With r2SCAN, we obtain for KCu$_3$Cd(CN)$_6$ (R3, No. 146) a theoretical band-gap energy of 1.93 eV.

With r2SCAN+U, we obtain for Cs$_3$NiGeO$_5$ (Cm, No. 8) a theoretical band-gap energy of 1.96 eV.

With HSE06@PBE, we obtain for rock-salt CsBr (Fm$\bar{3}$m, No. 225) a theoretical band-gap energy of 5.57 eV. As measured, CsBr (Pm-3m) has a band gap of 7.3 eV.

With PBE0, we obtain for AlInGa2O6 (R3) (on the lattice of ScInGa2O6) a theoretical band-gap energy of 4.48 eV.

Calculations on Be$_2$LaYO$_5$ (Cc, No. 9) with HSEsol yield a theoretical band-gap energy of 6.17 eV.

Calculations on Cs2CaYBr6 (P-6m2) with HSE06 yield a theoretical band-gap energy of 1.18 eV.

Calculations on ordered PtSe$_{0.5}$S$_{0.5}$ (P$\bar{4}$m2, No. 115) with HSE06 with spin-orbit coupling yield a theoretical band-gap energy of 1.38 eV.

Calculations on CoFe$_2$O$_4$ (Fd$\bar{3}$m, No. 227) with PBE+U yield a theoretical band-gap energy of 0.71 eV.

Calculations on CaMg$_2$Sb$_2$ (P$\bar{3}$m1, No. 164) with GW (G0W0@r2SCAN) yield a theoretical band-gap energy of 1.87 eV.

With HSE06+D3(BJ), we obtain for Al$_3$PAs$_2$ (P3m1, No. 156) ((10$\bar{1}$0) biaxial strain, ε = +1%) a theoretical band-gap energy of 1.96 eV.

With revTPSS, we obtain for SrCaMg$_4$Sb$_4$ (C2/m, No. 12) a theoretical band-gap energy of 0.92 eV.

Calculations on BaCuBiAs (I4/mmm) with r2SCAN+rVV10 yield a theoretical band-gap energy of 0.00 eV.

Calculations on LiPbLaSe$_3$ (Imm2, No. 44) with HSE06 yield a theoretical band-gap energy of 2.34 eV.

With optB86b-vdW, we obtain for Bi2BrCl (C2/m) a theoretical band-gap energy of 0.17 eV.

Calculations on GaSbCl$_6$ (P2$_1$/c, No. 14) with HSE06 yield a theoretical band-gap energy of 4.51 eV.

With PBE, we obtain for Fe$_2$CoB (Pna2$_1$, No. 33) a theoretical band-gap energy of 0.00 eV.

Calculations on SmZnSi (P6$_3$/mmc, No. 194) with r2SCAN (remark: 4f levels left out) yield a theoretical band-gap energy of 0.00 eV.

Calculations on K$_2$Na$_2$SrP$_2$ (R$\bar{3}$m, No. 166) with HSE06 yield a theoretical band-gap energy of 1.50 eV.

Calculations on BaMg$_2$Cd$_2$Te$_5$ (P$\bar{4}$m2, No. 115) with PBEsol yield a theoretical band-gap energy of 1.28 eV.

Calculations on CuIn$_3$Ir$_2$S$_8$ (Imm2, No. 44) with HSE06 yield a theoretical band-gap energy of 1.40 eV.

With an optimally tuned hybrid, we obtain for Si(OH)F$_3$ (C222$_1$, No. 20) a theoretical band-gap energy of 11.82 eV.

Calculations on Pb$_2$PoSe (P4/mmm, No. 123) with HSE06 yield a theoretical band-gap energy of 0.38 eV.

Calculations on CaAu$_2$ (I4/mmm, No. 139) with PBE yield a theoretical band-gap energy of 0.00 eV.

Calculations on LuAgSe$_2$ (P2$_1$2$_1$2$_1$, No. 19) with DD-r2SCANH with spin-orbit coupling yield a theoretical band-gap energy of 2.25 eV.